DFT results

crystal  symmetry  system  theory  remark  result  observed
Pd7P2Te  I4/mmm, no. 139  -  r²SCAN  -  Pd 4d orbital occupancy per atom 9.2; Pd 4d-band center vs. EF (occupied states) -3.41 eV; P 3p orbital occupancy per atom 3.5; P 3p-band center vs. EF (occupied states) -5.57 eV; Te 5s orbital occupancy per atom 1.8; Te 5s-band center vs. EF (occupied states) -12.11 eV  -
RuPtZnAl  F-43m, no. 216  -  r²SCAN  -  ε2 at 0.5 eV excluding the intraband (Drude) term 22; ε2 at 0.75 eV excluding the intraband (Drude) term 14; ε2 at 1 eV excluding the intraband (Drude) term 12; ε2 at 1.25 eV excluding the intraband (Drude) term 12; ε2 at 1.5 eV excluding the intraband (Drude) term 13; ε2 at 2 eV excluding the intraband (Drude) term 14  -
Er2B2O5Cl2  Pbam  -  r²SCAN  -  rms vibrational amplitude of erbium along a single axis at T = 0 K 0.033 Å; rms vibrational amplitude of boron along a single axis at T = 0 K 0.055 Å; rms vibrational amplitude of oxygen along a single axis at T = 0 K 0.061 Å; rms vibrational amplitude of chlorine along a single axis at T = 0 K 0.074 Å  -
NaHg2UCl6  Fm-3m, no. 225  -  r2SCAN+U  -  ΔEf -1.47 eV/atom  -
Mo2BC (molybdenum borocarbide)  Cmcm, no. 63  -  r²SCAN  -  mean Mo on-site force constant 266 N/m; mean B on-site force constant 226 N/m; mean C on-site force constant 244 N/m  -
VMo2TaSe8  P3m1  -0.75% uniaxial strain along [11-20]  LDA  -  near-Fermi-level density of states (DOS, window half-width ≈ 0.4 eV) 0.331 states/eV per atom; near-EF spin polarization -7.99 %; maximum spin magnetic moment on a single atom 0.859 μ_B  -
CsTi2Cl7  P2/c  -  HSE06  -  high-frequency dielectric constant ε∞ 3.24; refraction index 1.80; optical anisotropy Δn 0.074; R (below Eg) 0.082; electronic polarizability αe 26.4 Å³ per formula unit  -
glaserite-type thallium molybdate  P-3m1, no. 164  -  r2SCAN shifted to the HSE06 gap  -  refractive index at 589 nm (E ⊥ c) 2.21; index of refraction along c at a wavelength of 589 nm 2.20  -
In3BP2As2  Cmm2  -  r2SCAN0  -  theoretical Eg (direct) 2.000 eV  -
ilmenite-type LiNbO3  R-3  -  GW (G₀W₀@r2SCAN)  -  theoretical min. direct gap 6.03 eV; QP renormalization factor Z_VBM 0.76; quasi-particle pole strength at the conduction band bottom 0.79; theoretical Eg (with SOC) 6.03 eV; theoretical minimum direct band gap with spin-orbit coupling 6.03 eV  LiNbO3 (R3c): smallest direct gap 3.9 eV (single crystal, 298 K, direct transition); LiNbO3 (trigonal, R3c): band gap 4.0 eV
vanadium dioxide(M)  -  -  r²SCAN  -  ΔEf -2.62 eV/atom  formation enthalpy -342 kcal/mol for V2O4 (298 K)
Ca3As4  Fdd2  (101) surface, ending in As over As and 2 Ca, from the bulk band edges  r2SCAN+rVV10  -  surface electron affinity χ 3.36 eV  -
BAs (boron arsenide)  F-43m, no. 216  migration of the Ta interstitial, zinc-blende, q = +1  r²SCAN  -  3D migration barrier 3.12 eV  -
SrPbBr3Cl  Pmm2, no. 25  -  r²SCAN  -  volume per atom 32.6 Å3/atom  -
NaMnO2 (sodium manganese dioxide)  P2/c, no. 13  +1.5% uniaxial strain along [001]  AM05  -  maximum spin magnetic moment on a single atom 3.465 μ_B  unstrained NaMnO2 (C2/m): ordered moment 2.92 μB (for Mn, neutron powder diffraction)
La2RuAu  Amm2, no. 38  -  r²SCAN  metallic, and in good metals electrons carry most of the heat  B/G 3.06; speed of longitudinal sound waves 3.18 km s⁻¹; speed of sound (transverse waves) 1.52 km s⁻¹; mean sound velocity vm 1.71 km s⁻¹; θ_Debye 172 K; minimum lattice thermal conductivity 0.40 W m⁻¹ K⁻¹  -
Cu2ZrTeSe2  C2/m, no. 12  -  r²SCAN  -  theoretical Eg 0.15 eV  -
LaBi3Se6  P21/m, no. 11  Se-on-Bi antisite defect, site 2e at 0.97 0.25 0.69  r2SCAN+rVV10 with HSE06 band edges  further charges may be stable  zero-phonon line for electron capture in charge state +1 0.83 eV; reorganisation energy λ for electron capture by a centre of charge +1 0.50 eV; average vibrational quantum for electron capture by a centre of charge +1 14 meV; lower-bound Huang-Rhys factor for capture of an electron by the defect with charge +1 36.4; classical energy barrier to non-radiative electron capture by the defect in charge state +1 0.05 eV  -
AlN (aluminum nitride)  R3m, no. 160  n-type carriers  r2SCAN+SOC  -  S (900 K, doping 1e+18 cm⁻³) -635 uV/K; S (900 K, doping 1e+19 cm⁻³) -438 uV/K; S (900 K, doping 1e+20 cm⁻³) -244 uV/K; S (900 K, doping 1e+21 cm⁻³) -85 uV/K  -
CrZn4  I4/m  -  r²SCAN  -  L* value 83; color coordinate a* -2; CIELAB yellow-blue coordinate b* 2; CIELAB chroma C* 2  -
IrPt4Zn5  P4/mmm, no. 123  -  r²SCAN  -  minimum iridium–zinc bond distance d_min 2.62 Å; minimum platinum–zinc bond distance d_min 2.65 Å  -
C10H4Br4N2  Cc, no. 9  -  r2SCAN+rVV10  -  average Bader volume per C atom 9.7 Å^3; average Bader volume per H atom 6.1 Å^3; average Bader volume per N atom 15.0 Å^3; average Bader volume per Br atom 35.9 Å^3  -
MoxW1−xS2 (x = 0.75)/PtTeSe bilayer  -  -  HSE06 with r2SCAN's spin-orbit shift  -  theoretical energy gap of PtTeSe 1.13 eV; theoretical energy gap of Mo0.75W0.25S2 2.06 eV  -
Ag4P2S7  C2/c, no. 15  S-site O, site 4e at 0 -0.0 0.25, in the growth that favours it most  r2SCAN with HSE06 band edges  further charges may be stable  defect formation energy E^f for a mid-gap Fermi level 0.07 eV  -
ScGaO3  Pna21  -  HSE06  -  theoretical Eg 5.41 eV  -
CsUVO6  P21/c, no. 14  -  r²SCAN  -  electron mass parallel to the b-axis 3.3 mₑ; electron m* (∥ c) 5.2 mₑ  -
Eu(OH)I  C2/m, no. 12  -  r²SCAN  -  rms vibrational amplitude of europium along a single axis at T = 0 K 0.042 Å; rms vibrational amplitude of oxygen along a single axis at T = 0 K 0.067 Å; rms vibrational amplitude of hydrogen along a single axis at T = 0 K 0.155 Å; rms vibrational amplitude of iodine along a single axis at T = 0 K 0.047 Å  -
Lu2O2Te  P-3m1, no. 164  -  r²SCAN  -  net spin moment 0.00 μB per atom  -
Ruddlesden-Popper Sr3Fe2O6  -  -  HSE06  -  maximum absolute local magnetic moment on Fe (atomic-sphere integration) 3.78 μ_B; maximum absolute local magnetic moment on O (atomic-sphere integration) 0.20 μ_B  -
BaAlRuO6  P312, no. 149  -  HSE06  -  theoretical Eg 1.76 eV  -
PtAuZn  P2/m, no. 10  -  r²SCAN  -  N(EF) with SOC 0.23 per eV per atom  -
Zr2SbSe6  C2/m, no. 12  -  r2SCAN+rVV10  -  unscreened Drude plasma energy 1.64 eV; minimum unscreened plasma energy over polarizations 0.79 eV; lowest plasmon energy ħω_pl 18.23 eV; solar absorptance of an opaque sample 66 %; visible light transmittance of a 10 nm film 54 %; spectral width of the hyperbolic regime 0.05 eV  -